Simulation summary

According to r2SCAN meta-GGA, Cu$_4$BaRaAs$_4$ (space group Cmmm, orthorhombic) has a density of 7.10 g/cm³, an energy above competing phases of 7 meV/atom, a cohesive energy of 3.63 eV/atom and a states at Fermi level of 0.47 per eV per atom.
At the r2SCAN meta-GGA level, Os$_6$HfGd$_2$ (space group R-3m, rhombohedral) shows a volume of 17.6 Å³ per atom.
At the DFT (PBEsol) level, xenotime-type LuAsO$_4$ (remark: doubtful) shows a hole mass (harmonic mean over directions) of 3.509 m_e.
In the lab, GaFeO3 (Pna21) shows an ordered moment of 3.9 μB (for Fe, Fe1 site). In the lab, GaFeO3 (orthorhombic Pc2_1n, Pna21) shows a saturation moment per atom of 0.09 μB (ceramic, 5 K, vibrating sample magnetometry). At the r2SCAN+U level, GaFeO$_3$ (space group P6$_3$/mmc, hexagonal) shows a largest atomic moment of 3.70 μB, a magnetisation of 0.00 T and a lead of parallel spins over the best other order of -286 meV per magnetic atom.